TiNbAlC (space group P-3m1) | DFT (r2SCAN) | stiffness matrix element C11: 330 GPa | stiffness matrix element C12: 90.1 GPa | stiffness matrix element C13: 85.9 GPa | stiffness matrix element C33: 306 GPa | stiffness matrix element C44: 133 GPa | stiffness matrix element C14: 9.4 GPa
V6NiRh (space group Pm-3) | DFT (r2SCAN) | mean atomic volume: 12.9 Å3/atom
AlPt₅ (space group No. 65) | DFT (r2SCAN) | rigidity modulus: 79.2 GPa | Young modulus: 215 GPa | Poisson coefficient: 0.36 | density ρ: 18.6 g cm⁻³ | incompressibility K: 253 GPa | AU: 0.43
Ag₂Cl₆Hf, neutral silver vacancy (VAg) in a sheet, 36 atoms/cell | BEEF-vdW | total magnetic moment per cell: 1.004 μ_B | largest atomic spin magnetic moment: 0.095 μ_B
Sr2Pt4Ge3As (space group P-4m2) | DFT (r2SCAN) | resistivity–mean free path product along the worst axis: 74.7 ×10⁻¹⁶ Ω m²
RbHf2Br9 (space group P2/c), at 300 K | r2SCAN+rVV10 | lattice thermal conductivity (κl) along [100]: 0.28 W m⁻¹ K⁻¹ | lattice thermal conductivity along the b axis: 0.23 W m⁻¹ K⁻¹ | c-axis phonon thermal conductivity kph: 0.27 W m⁻¹ K⁻¹
CdO (space group No. 194) | r2SCAN+D3(BJ) | mean atomic volume: 15.4 Å3/atom [expt.: CdO (Fm-3m): volume 12.94 Å³/atom (diffraction)]
Na2TlInS4 (space group P2/m) | DFT (r2SCAN) | CBM effective mass: 0.40 m_e
LiNi₂Sn (space group No. 225) | DFT (r2SCAN) (remark: metallic, and in good metals electrons carry most of the heat) | electronic thermal conductivity LσT at 300 K (Wiedemann–Franz): 79 W m⁻¹ K⁻¹ | Pugh's ductility index (B/G): 4.08 | longitudinal sound velocity: 4.62 km/s | transverse sound velocity: 1.98 km/s | average speed of sound: 2.24 km/s | Debye temperature θD: 283 K | κL,min: 0.86 W m⁻¹ K⁻¹
BCa₃N₃ (space group No. 123) | DFT (r2SCAN) | ab-plane effective electron mass: 0.51 m_e | effective electron mass in the c direction: 0.31 m_e
C₂Cs₉I₇N₂ (space group No. 12) | SCAN | density ρ: 4.26 g cm⁻³
Br₇MoNa₃ (space group No. 8) | r2SCAN+U+rVV10 shifted to the HSE06 gap | calculated offset of the absorption onset above the band gap: 0.01 eV | E_onset (direct absorption, α = 10/μm): 1.84 eV | α_dir(589 nm): 3.5 per μm | limiting efficiency of a 0.5-micrometre-thick solar cell based on the direct absorption spectrum: 31.1 %
Pt₂Sc₃Zn₃ (space group No. 189) | DFT (r2SCAN) | formation enthalpy: -0.80 eV per atom
CaPt2O4 (space group P42/mmc), (100) surface, ending in half a plane of Ca over PtO4 | DFT (r2SCAN) | surface formation energy: 0.61 J m⁻²
As₄NiPd₃TiZr₂ (space group No. 6) | DFT (r2SCAN) | occupation n_4d per Pd atom: 9.2 | DOS-weighted average of E − EF over occupied Pd 4d states: -3.88 eV | occupation n_4s per As atom: 1.6 | DOS-weighted average of E − EF over occupied As 4s states: -12.10 eV | occupation n_4p per As atom: 3.8 | DOS-weighted average of E − EF over occupied As 4p states: -4.18 eV
AgAs₂Ga₃Se₂ (space group No. 5) | hybrid DFT (HSE06) | calculated lowest direct bandgap: 0.80 eV
GeSe₂ (space group No. 43), ε_biax = -1.2% in the (100) plane | DFT (r2SCAN) | first-shell Se bond distance (max.): 2.377 Å | out-of-plane strain ε⊥ for the (100) orientation: 0.769 %
a-O-Al (40 at.% Al, balance O), iridium-on-aluminum substitution (IrAl) | hybrid DFT (HSE06) (remark: this method failed its lab check; a learned potential made the glass) | standard deviation over sites of the +2/+1 transition level above the valence band edge: 0.38 eV | standard deviation over sites of the +1/0 transition level above the valence band edge: 0.15 eV | standard deviation over sites of the 0/-1 transition level above the valence band edge: 0.28 eV | standard deviation over sites of the -1/-2 transition level above the valence band edge: 0.38 eV | standard deviation over sites of the 0/-2 transition level above the valence band edge: 0.16 eV
MoO₄Zr (space group No. 2) | DFT (r2SCAN) | magnetic moment per atom: 0.00 μB/atom
BaCoO2Cl (space group Cmcm) | r2SCAN+U | size of the Co NMR quadrupolar coupling CQ: 152 MHz | frequency of the uppermost Co NQR line: 32.4 MHz | principal EFG component Vzz at the O site: -2.61 ×10²¹ V/m² | ηQ(O): 0.91 | size of the O NMR quadrupolar coupling CQ: 1.62 MHz | frequency of the uppermost O NQR line: 0.433 MHz
TiV2C2 (space group Immm) | DFT (r2SCAN) | L*: 78 | a*: -4 | CIE b*: 7 | CIELAB chroma: 8
Ca₂Mg₉Y (space group No. 166) | DFT (r2SCAN) | formation enthalpy: -0.07 eV per atom
Al₂Cu₂FeHf₂Pd (space group No. 115) | DFT (r2SCAN) | average Bader charge of Hf: 1.49 e | average Bader charge of Fe: -1.30 e | average Bader charge of Pd: -1.79 e | average Bader charge of Cu: -0.97 e | average Bader charge of Al: 1.03 e
monoclinic O₂Zr (space group No. 14), magnesium–magnesium defect pair (MgZr–MgZr) | PBE0 (remark: the host may rearrange around Mg_Zr–Mg_Zr(0)) | E_bind for Mg_Zr⁰ + Mg_Zr⁰ → (Mg_Zr–Mg_Zr)⁰ (energy cost of separating the pair): 1.15 eV
Al₃La₂MgPt₂ (space group No. 8) | DFT (r2SCAN) | mean atomic volume: 21.8 Å3/atom
Fe₂Ge₂Y(103) surface (space group No. 139) | DFT (r2SCAN) | vacuum work function: 4.05 eV
Mg6CrO8 (space group Fm-3m) | r2SCAN+U | depth of the other spin channel's band edge below the valence band maximum: 0.77 eV | fully spin-polarised energy range at the bottom of the conduction band: 1.49 eV
GaSi₅ (space group No. 164) | DFT (r2SCAN) | bulk resistivity × MFP, c direction: 5.623 10⁻¹⁶ Ω m²
Ru2GaP (space group P21) | DFT (LDA) | density ρ: 9.53 g cm⁻³ | energy above the convex hull of competing phases: 35 meV per atom | total density of states (TDOS) at EF: 0.14 per eV per atom
Y2IrZnC (space group P4/mmm) | DFT (r2SCAN) | stiffness matrix element C11: 205 GPa | stiffness matrix element C12: 32.5 GPa | stiffness matrix element C13: 59.7 GPa | stiffness matrix element C33: 425 GPa | stiffness matrix element C44: 45.4 GPa | stiffness matrix element C66: 29.6 GPa
AgAu₂Ba₂ (space group No. 71) | DFT (r2SCAN) | principal EFG component Vzz at the Ba site: 4.28 ×10²¹ V/m² | ηQ(Ba): 0.89 | size of the Ba NMR quadrupolar coupling CQ: 24.4 MHz | frequency of the uppermost Ba NQR line: 13.7 MHz | principal EFG component Vzz at the Ag site: 11.0 ×10²¹ V/m² | ηQ(Ag): 0.37
MnNi₂Pt₈ (space group No. 12) | DFT (r2SCAN) | principal EFG component Vzz at the Mn site: 0.78 ×10²¹ V/m² | ηQ(Mn): 0.56 | size of the Mn NMR quadrupolar coupling CQ: 6.21 MHz | frequency of the uppermost Mn NQR line: 1.77 MHz | principal EFG component Vzz at the Ni site: 4.36 ×10²¹ V/m²